{"formula": "monoclinic Nb₂NiTe₆", "sg": "C2/m, #12", "xc": "r2SCAN+rVV10", "cell volume per atom [Å3/atom]": 27}
{"formula": "orthorhombic Pt₂B", "sg": "Pnnm, #58", "xc": "r²SCAN", "cell volume per atom [Å3/atom]": 13}
{"formula": "orthorhombic RbLa₂CuSe₃S", "sg": "Cmcm, #63", "xc": "r2SCAN+rVV10", "cell volume per atom [Å3/atom]": 28}
{"formula": "tetragonal HfTiN₂O", "sg": "I4mm, #107", "xc": "r²SCAN", "cell volume per atom [Å3/atom]": 16}
{"formula": "mawbyite (PbFe₂(AsO₄)₂(OH)₂)", "xc": "r2SCAN+U", "cell volume per atom [Å3/atom]": 12, "measured": "volume = 11.50 Å³/atom (diffraction)"}
{"formula": "MgVO3", "sg": "Cmcm", "case": "-2% uniaxial strain along [001]", "xc": "PET-OMat-S+D3(BJ) (machine-learned potential)", "cell volume per atom [Å3/atom]": 14, "measured": "unstrained MgVO3 (Cmmm): volume = 13.88 Å³/atom (diffraction)"}
{"formula": "rhombohedral KIrSe₂", "sg": "R3̄m, #166", "xc": "PET-OMat-S+D3(BJ) (machine-learned potential)", "cell volume per atom [Å3/atom]": 22}
{"formula": "hexagonal GST-147", "xc": "r2SCAN+rVV10", "cell volume per atom [Å3/atom]": 32}
{"formula": "monoclinic Ba₄Ca₂Sn₉O₂₄", "sg": "C2/m, #12", "xc": "r²SCAN", "cell volume per atom [Å3/atom]": 15}
{"formula": "monoclinic Mg₅Cd₃Hf₄O₁₆", "sg": "C2, #5", "xc": "r²SCAN", "cell volume per atom [Å3/atom]": 13}
{"formula": "orthorhombic Cd₃Hg₂Te₅", "sg": "Imm2, #44", "xc": "LDA", "cell volume per atom [Å3/atom]": 34}
{"formula": "tetragonal In₃Al₂B₂N₇", "sg": "I4mm, #107", "case": "P = 3 GPa", "xc": "PBEsol", "cell volume per atom [Å3/atom]": 10}
{"formula": "monoclinic RuO₂ (ruthenium dioxide)", "sg": "C2/m, #12", "case": "(001)-plane biaxial strain: +0.5%", "xc": "PBEsol", "cell volume per atom [Å3/atom]": 11, "measured": "unstrained RuO2 (P42/mnm): volume = 10.45 Å³/atom (diffraction)"}
{"formula": "rhombohedral AgB", "sg": "R3̄m, #166", "xc": "HSE06", "cell volume per atom [Å3/atom]": 12}
{"formula": "tetragonal MgC₄O₄", "sg": "I4₁/amd, #141", "xc": "MACE-MPA-0 (machine-learned potential)", "cell volume per atom [Å3/atom]": 12}
{"formula": "tetragonal CsKNp₂O₇", "sg": "P4/mmm, #123", "xc": "r2SCAN+U", "cell volume per atom [Å3/atom]": 18}
{"formula": "ErScSeS2", "sg": "Pnma", "xc": "r²SCAN", "cell volume per atom [Å3/atom]": 22}
{"formula": "Hf2Pd2SiGe3", "sg": "Amm2", "xc": "PET-OMat-S (machine-learned potential)", "cell volume per atom [Å3/atom]": 17}
{"formula": "monoclinic Cu₂In₂Se₃S", "sg": "C2, #5", "xc": "HSE06+D3", "cell volume per atom [Å3/atom]": 23}
{"formula": "Al3As2Sb", "sg": "P3m1", "xc": "PET-OMAD-S (machine-learned potential)", "cell volume per atom [Å3/atom]": 25}
{"formula": "orthorhombic AuAlS₂", "sg": "Ibam, #72", "xc": "rev-vdW-DF2", "cell volume per atom [Å3/atom]": 21}
{"formula": "monoclinic Cd₂HgSeTe₂", "sg": "C2, #5", "xc": "optB88-vdW", "cell volume per atom [Å3/atom]": 30}
{"formula": "tetragonal SrCaLa₄In₂N₂", "sg": "I4/mmm, #139", "case": "+1.2% uniaxial strain parallel to [110]", "xc": "r²SCAN", "cell volume per atom [Å3/atom]": 27}
{"formula": "monoclinic Sn₄SeS₃", "sg": "Cm, #8", "xc": "PBEsol", "cell volume per atom [Å3/atom]": 29}